DFT results

aluminum arsenide (AlAs)
functional: PET-OMAD-S (machine-learned potential)
average linear CTE at 300 K: 3.904 ×10⁻⁶ K⁻¹
macroscopic Grüneisen parameter at 300 K: 0.492
Cp(300 K): 44.38 J/(mol K)
entropy S at T = 298.15 K: 56.20 J/(mol K)
experiment: linear thermal expansion coefficient = 4.28 10⁻⁶/K (300 K, handbook value), Grüneisen parameter = 0.66 (high-temperature value, thermal expansion), heat capacity = 46 J/(mol K) (single crystal), standard entropy = 60.2 J/(mol K) (cubic, 298 K)